Calculated properties

r²SCAN gives a (100) film of Ca6GaAl (about 13 Å thick ({110} on the underlying tetragonal axes)) a WF of 2.96 eV.

r2SCAN+rVV10 predicts that silver astatide in F-43m has a conduction-band effective mass of 0.10 m_0.

r²SCAN gives indium(I) sulfide in R-3m a r2SCAN electron-phonon resistivity at 300 K in the lowest-resistivity direction, including any SOC correction of 67.40 uOhm cm.

r2SCAN+U gives CoScF5 in C2/c an average spin moment per Co atom including induced moments of 3 Bohr magnetons.

r²SCAN gives the (011) surface of Ti3CN2 in Immm (ending in half a plane of Ti over N, Ti and C) a surface energy σ of 2.75 J/m^2.

r2SCAN+rVV10 gives CaGa2I6 in R3 an ab-plane hole mass of 2.8 m_0 and a c-axis hole effective mass of 1.7 m_0.

r2SCAN with HSE06 band edges gives an O-for-P substitution in Ga5P3Se3 in Pmm2 (on the 1c site with fractional coordinates (0.5, 0, 0.75)) a N_unpaired (q = 0) of 1 and a N_unpaired (q = -1) of 0.00.

HSE06 predicts that Ag2MgGeSe4 in I-42m has a net spin moment of 0.00 Bohr magnetons per atom.

PBEsol+SOC gives ScNi4Sn in F-43m a total e–ph coupling constant of 0.39, a partial λ of the lowest three phonon branches relative to λ_tot of 43 %, a SC transition temperature (Tc) of 0.19 K, an anisotropic superconducting transition temperature of 0.30 K, a superconducting transition temperature from the McMillan formula of 0.22 K and a superconducting transition temperature from the Allen–Dynes formula of 0.22 K.

r²SCAN gives CoRhSb2 in P-3m1 a CIELAB lightness L* of 75, a CIE a* of 2, a b* of 10 and a CIELAB chroma C* of 10.

r2SCAN with HSE06 band edges gives Mg on Li's site in Li4WO5 in P-1 (site 1a at 0 0 0) (remark: further charges may be stable) a N_unpaired (q = +1) of 0.00 and a N_unpaired (q = 0) of 1.

PBEsol predicts that EuNiSn3 in I4mm has a length of lattice vector a of 4.670 Å, a c-axis length of 10.62 Å, a density ρ of 8.125 g cm⁻³, a mean nearest-neighbor separation of 2.649 Å, a shortest Sn nearest-neighbour distance of 2.432 Å and a maximum distance from Sn to its first-shell neighbors of 2.509 Å.

OFR2 predicts that Mn5Ni in P63/mmc (remark: doubtful) has a density of states within about 0.4 eV of the Fermi energy of 1.122 states/eV per atom, a spin polarization near the Fermi level of 15.07 % and a largest on-site spin moment of 3.078 Bohr magnetons.

r2SCAN+U predicts that SnVF4 in C2/c has a conduction-band density-of-states effective mass of 1.7 m_0, a Nc at 300 K of 5.6e+19 cm^-3, a splitting between the lowest CB and the next like-spin CB of 1.03 eV, an effective hole mass of 22 m_0, a m*_DOS,h of 20 m_0 and a Nv at 300 K of 2.2e+21 cm^-3.

r2SCAN+U predicts that Mg30NiFeO32 in P4/mmm (300 K) has a lattice thermal conductivity κL of 30 W/(m K), an isotopically pure lattice thermal conductivity of 31 W/(m K), a phonon thermal conductivity κph in grains of size 100 nm of 13 W/(m K), a lattice contribution to the thermal diffusivity of 9.1 mm²/s, an isochoric heat capacity Cv of 3.30 MJ/(m³ K) and a heat-capacity-weighted relative anharmonic linewidth (% of phonon frequency) of 0.83.

r²SCAN gives YAu2(SO4)4 in C2/m (300 K) a lattice thermal conductivity κL of 2.1 W/(m K), an isotopically pure lattice thermal conductivity of 2.1 W/(m K), a phonon thermal conductivity κph in grains of size 100 nm of 1.8 W/(m K), a lattice contribution to the thermal diffusivity of 1.1 mm²/s, an isochoric heat capacity Cv of 1.94 MJ/(m³ K) and a heat-capacity-weighted relative anharmonic linewidth (% of phonon frequency) of 2.6.

r²SCAN predicts that MnAlSi in I4mm (remark: signs depend on the cell's orientation) has a Pockels tensor component r33 of -1.28 pm/V, a Pockels tensor component r51 of 0.18 pm/V and a Pockels tensor component r13 of 0.04 pm/V.

r2SCAN with HSE06 band edges predicts that a Mo-for-Sb substitution in barium antimonate in P-31m has an emission linewidth at 300 K for hole capture by the 0 charge state of 0.63 eV.

r2SCAN+rVV10 gives In3SnSe6 in P21/m an EFG Vzz (Sn) of 1.93 ×10²¹ V/m² and a Sn quadrupolar asymmetry parameter ηQ of 0.29.

r2SCAN+rVV10 gives C12H21NO4 in P1 a mean net atomic charge of C from Bader analysis of 0.42 e, a mean net atomic charge of H from Bader analysis of 0.05 e, a mean net atomic charge of O from Bader analysis of -1.19 e and a mean net atomic charge of N from Bader analysis of -1.30 e.

r²SCAN gives Al2Se3 in Cc (remark: signs depend on the cell's orientation) a bare electronic contribution to r33 of 1.19 pm/V, a bare electronic contribution to r13 of -0.77 pm/V, a bare electronic contribution to r51 of -0.75 pm/V, a bare electronic contribution to r42 of -0.52 pm/V, a bare electronic contribution to r23 of -0.53 pm/V and a bare electronic contribution to r53 of 0.21 pm/V.

PBEsol gives Pb2CuWO6 in Fm-3m (in the unit cell of Pb2MnWO6) a density of states within about 0.2 eV of the Fermi energy of 0.203 states/eV per atom, a spin polarization near the Fermi level of -94.42 % and a largest on-site spin moment of 0.639 Bohr magnetons.

PBEsol gives zinc metavanadate in Amm2 a calculated minimum direct energy gap of 1.456 eV. Experiment gives ZnV2O6 (C2/m) a smallest direct gap of 2.6 eV (powder, diffuse reflectance).

r²SCAN gives rhodium diarsenide in Pnnm a shear modulus of 80.4 GPa, an elastic modulus of 203 GPa, a Poisson's ratio ν of 0.26, a density ρ of 7.96 g cm⁻³, a bulk modulus of 139 GPa and an A^U of 1.4. Experimentally, RhAs2 (CoSb2 type, P21/c) has a density of 8.15 g/cm³ (X-ray density, X-ray diffraction).